According to PET-OMAD-S (machine-learned potential), hcp silver has a cell volume per atom of 17 Å3/atom. Experimentally, it has a volume of 17.81 Å³/atom (diffraction).
At the an independent-particle absorption spectrum (r2SCAN+rVV10, shifted to HSE06's gap) level, GaAsO4 [P21/c] shows a birefringence (λ = 589 nm) of 0.066, a n(589 nm) of 2.00 and a calculated energy of the absorption threshold above the fundamental gap of 0.71 eV.
At the TPSS level, hexagonal vanadium molybdenum boride VMoB4 [P-6m2] (remark: doubtful: it includes the strain energy of another functional's geometry) shows an E_f of -0.6 eV/atom.
According to r2SCAN+rVV10, orthorhombic titanium vanadium iodide TiVI6 [Fdd2] has an E_f of -0.8 eV/atom.
At the rev-vdW-DF2 level, monoclinic Hg3TeI [C2/m] shows a crystallographic density D_x of 8.37 g/cm3.
At the PBEsol level, AlB2-type tantalum diboride shows an elastic constant C13 of 210.6 GPa, an elastic constant C33 of 487.8 GPa, an elastic constant C44 of 230.2 GPa, a Poisson's ratio ν_H in the Hill approximation of 0.226, a longitudinal sound velocity v_l (polycrystalline) of 6.993 km/s and a polycrystalline transverse sound velocity of 4.160 km/s.
According to r2SCAN+U, rhombohedral magnesium cobalt molybdenum oxide Mg2CoMoO6 [R3] has a magnetic moment of 0.0 Bohr magnetons per atom.
According to r2SCAN+rVV10, cubic K2Te (potassium telluride) [Fm-3m] has a lowest principal lattice thermal conductivity at room temperature from the phonon Boltzmann equation with r2SCAN force constants of 2.88 W/(m·K), a coherence fraction κ_C/(κ_P + κ_C) at room temperature from r2SCAN BTE calculations of 2 %, an average frequency-normalised phonon linewidth at room temperature (Boltzmann transport, r2SCAN) of 2.1 %, a r2SCAN Boltzmann-transport lattice thermal conductivity anisotropy (highest/lowest direction) at room temperature of 1.00, a κ-weighted median phonon MFP (r2SCAN, BTE, 300 K) of 25.6 nm and a mean κ_lat at room temperature with no phonon–isotope scattering (r2SCAN phonon BTE) of 2.91 W/(m·K).
According to r2SCAN+U, cubic cesium silver iron fluoride CsAg2FeF6 [F-43m] has a cell volume per atom of 16 Å3/atom.
According to r2SCAN+rVV10, orthorhombic terbium gallium antimonide TbGaSb2 [C222_1] has a crystallographic density D_x of 7.78 g/cm3, an energy relative to competing phases of 74 meV per atom and a total density of states (TDOS) at E_F of 0.19 per eV per atom.
At the r²SCAN level, Na2TlAs5S9 [P1] shows a clamped-ion permittivity ε_∞ computed with the r2SCAN functional of 6.42.
According to r2SCAN+U, cubic cesium sodium molybdenum fluoride Cs2NaMoF6 [Fm-3m] has a crystallographic density D_x of 4.78 g/cm3 and an energy relative to competing phases of -62 meV per atom.